Measured properties

By experiment, one obtains for Ce2O3 (hexagonal A-type, P-3m1, 5 atoms per cell) a conventional cell volume of 79.42 Å³.
By experiment, one obtains for V (bcc, Im-3m, 2 atoms per cell) a conventional cell volume of 27.77 Å³.
By experiment, one obtains for MnCo2O4 (spinel, Fd-3m, Z = 8) a conventional cell volume of 565.6 Å³.
By experiment, one obtains for K2IrBr6 (Fm-3m, Z = 4, powder XRD) a conventional cell volume of 1097 Å³.
Measurements on Ba2Cu3(SeO)2 (I4/mmm, 18 atoms per cell, powder neutron diffraction) yield a conventional cell volume of 329.1 Å³.
Measurements on Li2AgPb (F-43m, Z = 4, Li2EX series) yield a conventional cell volume of 297.8 Å³.
By experiment, one obtains for K2MnH4S2O10 (P-1, Z = 2, diffraction) a conventional cell volume of 453.6 Å³.
By experiment, one obtains for TbMo16O44 (R-3, hexagonal axes, 183 atoms per cell, 293 K, diffraction) a conventional cell volume of 2755 Å³.
Measurements on Ca3Fe2Si3O12 (Ia-3d, 160 atoms per cell, 293 K, diffraction) yield a conventional cell volume of 1756 Å³.
By experiment, one obtains for Ba3Fe2TeO9 (alloy, P63/mmc, 30 atoms per cell, 295 K, powder diffraction) a conventional cell volume of 409 Å³.
Measurements on SrCu2Ge2 (I4/mmm, Z = 2) yield a conventional cell volume of 188.9 Å³.
By experiment, one obtains for NdOs4P12 (skutterudite, Im-3, Z = 2) a conventional cell volume of 527.3 Å³.
By experiment, one obtains for NaYbP2O7 (P21/c, 44 atoms per cell, 293 K, diffraction) a conventional cell volume of 601.4 Å³.
By experiment, one obtains for Ti9O17 (P-1, 52 atoms per cell, diffraction) a conventional cell volume of 547.4 Å³.
Measurements on K2HgSnTe4 (tetragonal, I-42m, Z = 2, single crystal) yield a conventional cell volume of 541.7 Å³.
By experiment, one obtains for MnFe2O4 (Fd-3m, 56 atoms per cell) a conventional cell volume of 616.3 Å³.
By experiment, one obtains for NaLaGa4Se8 (Fddd, Z = 16, 296 K, diffraction) a conventional cell volume of 5707 Å³.
By experiment, one obtains for Zr5P7Pd9 (Amm2, Z = 2, diffraction) a conventional cell volume of 653.7 Å³.
Measurements on Te2Os (Pa-3, 12 atoms per cell, diffraction) yield a conventional cell volume of 257.3 Å³.
Measurements on HgTe (sphalerite, F-43m, 8 atoms per cell) yield a conventional cell volume of 267.1 Å³.
Measurements on ZrTiCuO5 (P212121, Z = 4, 295 K, diffraction) yield a conventional cell volume of 352.4 Å³.
Measurements on KCrClO3 (P21/c, 24 atoms per cell, 293 K, diffraction) yield a conventional cell volume of 458.7 Å³.
Measurements on SiO2 (P42/mnm, 6 atoms per cell, diffraction) yield a conventional cell volume of 46.59 Å³.
By experiment, one obtains for SrSiPt (P213, 12 atoms per cell) a conventional cell volume of 272.7 Å³.